First-principles data

## C15 MgZn2
phonons alone in PBEsol, at 300 K results
300 K mean free path of conduction electrons: 22.9 nm

## NaSbF6 in #225, under 2.5 GPa
PBE0@PBE results
theoretical direct band gap: 8.640 eV

## Ti3Nb3HgIn in #146
PBEsol with the coupling to phonons results
linear specific heat coefficient: 67.93 mJ/(mol K²)

## SmN in Fm-3m
DFT-PBE results
crystal density: 8.38 g/cm3
energy above the lowest-energy combination of other phases: -1455 meV per atom
DOS at EF: 0.02 per eV per atom
measured: density 8.5 g/cm³ (cubic, theoretical density)

## NaLi5Sb2 in P3m1
DFT-PBEsol results
CBM effective mass: 0.31 m₀

## In in I4/mmm
DFT (LDA) results
cell volume per atom: 25.0 Å^3/atom
measured: volume 25.49 Å³/atom (diffraction)

## EuAl2Ge2 in #164
DFT (r2SCAN) results
magnetization M: 1.39 Bohr magnetons per atom
measured: saturation moment per atom 1.4 μB (trigonal CaAl2Si2-type, single crystal, 2 K, isothermal magnetization)

## Hf2Mo2CN in Cmmm, +3% biaxial strain in the (010) plane, other dimensions held
DFT-PBE results
electronic density of states near the Fermi level (within about 0.2 eV): 0.661 states/eV per atom